Volume, by material and method

C6H2Br2N2O (P212121). Measurements give 13.87 Å³/atom (200 K, diffraction). Calculations give 14.78 Å³/atom with HSE06+D3, 13.71 Å³/atom with r2SCAN+rVV10, 13.79 Å³/atom with rVV10, 14.19 Å³/atom with r2SCAN+D3(BJ)-ATM and 14.03 Å³/atom with r2SCAN+D3(BJ).

C54 TiSi2 (Fddd). Measurements give 14.14 Å³/atom (diffraction). Calculations give 13.79 Å³/atom with DFT (PBEsol), 13.97 Å³/atom with DFT (r2SCAN), 13.85 Å³/atom with PET-MAD-S 1.6 (machine-learned potential), 14.23 Å³/atom with SevenNet-0 (machine-learned potential), 14.17 Å³/atom with DFT (PBE), 14.28 Å³/atom with rVV10, 13.85 Å³/atom with PET-MAD (a learned potential that was trained on r2SCAN), at its own relaxed structure and not DFT's and 13.54 Å³/atom with DFT (LDA).

U4Re7Si6 (Im-3m). In the lab it is 16.36 Å³/atom (diffraction). Calculations give 16.49 Å³/atom with DFT (PBE) and 16.36 Å³/atom with DFT (r2SCAN).

FeMo3S4 (P-1). Measurements give 16.79 Å³/atom (diffraction). Calculations give 16.66 Å³/atom with MACE-MPA-0 (machine-learned potential), 16.97 Å³/atom with DFT (r2SCAN) and 15.98 Å³/atom with DFT (PBEsol).

HIO3 (P212121). In the lab it is 12.29 Å³/atom (diffraction), 12.59 Å³/atom (diffraction) and 12.63 Å³/atom (diffraction). Calculations give 12.63 Å³/atom with DFT (r2SCAN), 12.2 Å³/atom with r2SCAN+D4, 12.21 Å³/atom with HSE06+D3 and 11.95 Å³/atom with r2SCAN+rVV10.

InVO2(SeO3)2 (Pm). Measurements give 13.89 Å³/atom (200 K, diffraction). Calculations give 14.06 Å³/atom with DFT (r2SCAN) and 13.6 Å³/atom with r2SCAN+rVV10.

β-CsSb (P21/c). Experiment gives 45.71 Å³/atom (diffraction). Calculations give 45.38 Å³/atom with r2SCAN+rVV10.

perovskite-type RbNbO3 (Amm2). Measurements give 13.63 Å³/atom (300 K, diffraction). Calculations give 13.89 Å³/atom with PET-MAD-S 1.6 (machine-learned potential), 13.85 Å³/atom with hybrid DFT (HSE06), 13.79 Å³/atom with DFT (r2SCAN), 14.58 Å³/atom with DFT (PBE), 14.11 Å³/atom with PW91, 12.93 Å³/atom with DFT (LDA), 13.95 Å³/atom with optB88-vdW and 13.44 Å³/atom with DFT (PBEsol).